{"compound": "(NH4)8TcO4(IO4)7", "space_group": "No. 81", "method": "HSE06+D3", "formation energy [eV per atom]": -0.46}
{"compound": "Co3P6O20", "space_group": "No. 20", "method": "r²SCAN+U", "formation energy [eV per atom]": -1.99}
{"compound": "ThTi2O6 (thorium titanate)", "space_group": "No. 15", "method": "r2SCAN", "formation energy [eV per atom]": -3.63, "measured": "ThTi2O6 (brannerite, C2/m): formation enthalpy = -3095 kJ/mol (drop solution calorimetry)"}
{"compound": "KAcSn2Cl8", "space_group": "No. 2", "method": "r²SCAN+rVV10", "formation energy [eV per atom]": -1.90}
{"compound": "La8N5", "space_group": "C2/m", "method": "r2SCAN", "formation energy [eV per atom]": -1.14}
{"compound": "TiNbTe4", "space_group": "No. 10", "method": "r²SCAN+rVV10", "formation energy [eV per atom]": -0.66}
{"compound": "NbPt3", "space_group": "No. 221", "method": "PBEsol", "formation energy [eV per atom]": -0.54}
{"compound": "TiTaV2Ge2", "space_group": "No. 99", "method": "HSE06", "remark": "doubtful: it includes the strain energy of another functional's geometry", "formation energy [eV per atom]": -0.62}
{"compound": "USb2 (uranium diantimonide)", "space_group": "No. 129", "method": "rVV10", "remark": "doubtful: it includes the strain energy of another functional's geometry", "formation energy [eV per atom]": -0.24, "measured": "formation enthalpy = -175.7 kJ/mol (298.15 K, National Bureau of Standards evaluation of thermochemical data)"}
{"compound": "CePtSi", "space_group": "No. 109", "method": "PBEsol", "formation energy [eV per atom]": -1.07}
{"compound": "Ho2Cr2O7", "space_group": "No. 88", "method": "r²SCAN+U", "formation energy [eV per atom]": -2.99}
{"compound": "Tm2SbTe3", "space_group": "No. 115", "method": "r²SCAN+rVV10", "formation energy [eV per atom]": -1.25}
{"compound": "Cu2MnAl Heusler alloy", "method": "r²SCAN+rVV10", "formation energy [eV per atom]": -0.22}
{"compound": "Ca5YAg3", "space_group": "No. 38", "method": "r2SCAN", "formation energy [eV per atom]": -0.17}
{"compound": "MnTeO3", "space_group": "Pnma", "method": "r²SCAN+U", "formation energy [eV per atom]": -1.55}
{"compound": "SrAlRuO6", "space_group": "No. 149", "method": "r2SCAN", "formation energy [eV per atom]": -2.03}